Task: estimate the r2SCAN result for TiTa₂NbB₄ (space group Pmm2).
Answer: elastic constant (C44) 230 GPa, elastic constant (C55) 207 GPa and elastic constant (C66) 270 GPa

Task: estimate the r2SCAN result for monoclinic Ga2S3 (space group Cc) (remark: signs depend on the cell's orientation).
Answer: Pockels coefficient (r53) 0.54 pm/V, Pockels coefficient (r11) 0.53 pm/V, Pockels coefficient (r62) 0.09 pm/V and Pockels coefficient (r21) 0.06 pm/V

Q: What does r2SCAN give for Y₂Cu(SO₄)₂(TeO₃)₂ (space group P1̄) (calculated at 600 K)?
A: The lattice thermal conductivity is 1.4 W/(m K), the isotopically pure lattice thermal conductivity is 1.4 W/(m K), the lattice thermal conductivity in 100 nm grains is 1.3 W/(m K), the lattice thermal diffusivity is 0.49 mm²/s, the isochoric heat capacity is 2.76 MJ/(m³ K) and the heat capacity weighted anharmonic linewidth percent of frequency is 6.0.

Task: estimate the HSE06 result for Se vacancy in Cd2SeS (space group P3m1) (remark: further charges may be stable).
Answer: transition level above valence band (+2/0) 0.99 eV and transition level below conduction band (+2/0) 0.74 eV

Task: estimate the revPBE result for chalcopyrite CuGaSe₂.
Answer: energy of formation -0.4 eV/atom
As measured, CuGaSe2 (I-42d) has a formation enthalpy of -316.6 kJ/mol, or -0.8203 eV/atom.

Q: What does r²SCAN and HSE06 give for CuMg₂V₂O₈ (space group P2₁/c)?
A: The highest polar longitudinal frequency is 982 cm-1.

Task: estimate the PBEsol result for ScBiO3 (space group Cc) (+0.75% uniaxial strain along [001]).
Answer: mean electron mass 0.52 m_e

Q: What does r2SCAN give for LaSc₂In₃ (space group P4/mmm)?
A: The interband ε2 (3 eV) is 14 and the interband ε2 (5 eV) is 9.4.

Q: What does r2SCAN give for chlorosodalite (Na₄Al₃Si₃O₁₂Cl)?
A: The elastic constant (C11) is 91.7 GPa, the elastic constant (C12) is 42.9 GPa and the elastic constant (C44) is 35.6 GPa.

Q: What does r²SCAN+U give for Ti₄O₅ (space group I4/m)?
A: The largest atomic moment is 0.88 μB, the magnetisation is 0.00 T and the lead of parallel spins over the best other order is -221 meV per magnetic atom.

Task: estimate the HSE06 result for La₄PTe₂S (space group P2/m).
Answer: energy of formation -2.0 eV/atom

Task: estimate the r²SCAN+SOC result for conduction electrons in BaCu₂SnSeS₃ (space group P1).
Answer: Seebeck coefficient at 900 K (doping 1e+18 per cm³) -511 μV/K, Seebeck coefficient at 900 K (doping 1e+19 per cm³) -321 μV/K, Seebeck coefficient at 900 K (doping 1e+20 per cm³) -156 μV/K and Seebeck coefficient at 900 K (doping 1e+21 per cm³) -65 μV/K

Task: estimate the SG4 result for MgGa₂SiAs₄ (space group Fmm2).
Answer: volume 23 Å³/atom

Q: What does r2SCAN give for La₂Cu₂In (space group Cmmm)?
A: The plasma frequency is 3.85 eV, the rms Fermi velocity is 4.30 ×10⁵ m/s, the resistivity times mean free path is 15.1 ×10⁻¹⁶ Ω m², the lowest plasma frequency is 3.00 eV, the highest plasma frequency is 4.32 eV and the resistivity times mean free path along best axis is 12.7 ×10⁻¹⁶ Ω m².

Q: What does HSE06 give for K2CuF4 (space group Cmce)?
A: The sizes of the largest moments within atomic spheres (Cu) is 0.82 μB.

Task: estimate the r²SCAN+rVV10 with independent particles and HSE06's gap, at long wavelengths result for In₂Te₃Se₂ (space group Cm).
Answer: long-wave birefringence by independent particles 0.631 and long-wave refractive index by independent particles 3.28

Task: estimate the r2SCAN result for Mg₂Ir₅PtB₂ (space group P4/mbm).
Answer: field gradient Vzz (Mg) -0.27 ×10²¹ V/m², field gradient's asymmetry (Mg) 0.81, quadrupole coupling size (Mg) 1.28 MHz, highest NQR line (Mg) 0.349 MHz and field gradient Vzz (B) 0.49 ×10²¹ V/m²

Q: What does r2SCAN give for Ba₃ZnB₅O₁₀(PO₄) (space group Pmn2₁)?
A: The mean on site force constant (Ba) is 96 N/m, the mean on site force constant (Zn) is 181 N/m, the mean on site force constant (B) is 595 N/m, the mean on site force constant (P) is 1011 N/m and the mean on site force constant (O) is 370 N/m.

Q: What does r²SCAN+U and HSE06 give for MnSe₂O₅ (space group Pbcn)?
A: The strongest infrared line is 725 cm-1, the strongest infrared line's intensity is 932 km/mol, the total infrared intensity is 4979 km/mol and the highest polar longitudinal frequency is 898 cm-1.

Q: What does r²SCAN+U give for BaV₁₃O₁₈ (space group P1̄)?
A: The energy above hull is 0.0 meV/atom and the density is 5.25 g/cm³.

Task: estimate the r2SCAN result for Mn₂FeGe (space group P4/mmm).
Answer: interband ε2 (3 eV) 15 and interband ε2 (5 eV) 9.5

Task: estimate the HSE06 result for TiMo₅Al₂ (space group P4̄m2) (remark: without LO-TO splitting).
Answer: top optical phonon 351 cm-1

Task: estimate the HISS result for the (110) surface of Zr2MnRh (space group P4/mmm) (9.0 Å film).
Answer: net moment 0.6 μB/atom

Q: What does MACE-MPA-0 (machine-learned potential) give for ilmenite CdTiO3 (space group R-3)?
A: The energy of formation is -2.4 eV/atom.
As measured, it has a formation enthalpy of -1231 kJ/mol, or -2.551 eV/atom (298 K, Barin's thermochemical tables).

Task: estimate the r2SCAN result for Rh₂TaSi (space group I4/mmm).
Answer: calculated band gap with spin-orbit coupling 0.00 eV

Q: What does WC give for WC-type ZrTe (+3% uniaxial deformation along [11̄00]) (remark: doubtful: the average over energy may be far from the value at the Fermi level itself, and can even change the other way)?
A: The density of states within about 0.2 eV of the Fermi level is 0.159 states/eV per atom.

Task: estimate the r2SCAN result for Gd(OH)₂Cl (space group P2₁/m).
Answer: mean Bader charge (Gd) 2.23 e, mean Bader charge (O) -1.31 e, mean Bader charge (H) 0.58 e and mean Bader charge (Cl) -0.77 e

Task: estimate the r2SCAN result for TiVSnC (space group P-3m1).
Answer: resistivity times mean free path along worst axis 53.4 ×10⁻¹⁶ Ω m²

Task: estimate the HSE06 result for La6PN4 (space group Cmcm).
Answer: calculated band gap 0.0 eV

Task: estimate the r2SCAN result for Cu₅Au₄Ga (space group P1̄).
Answer: resistivity times mean free path along worst axis 11.3 ×10⁻¹⁶ Ω m²

Task: estimate the PET-OMAD-S (machine-learned potential) result for Ga2SbBi (space group P-4m2).
Answer: shear modulus (Hill average) 20.76 GPa, Young's modulus (Hill average) 53.64 GPa, elastic constant C11 74.79 GPa, elastic constant C12 19.46 GPa, elastic constant C13 34.21 GPa and elastic constant C33 61.42 GPa

Q: What does LDA give for Cu2CdZrTe4 (space group Aem2)?
A: The volume is 29 Å³/atom.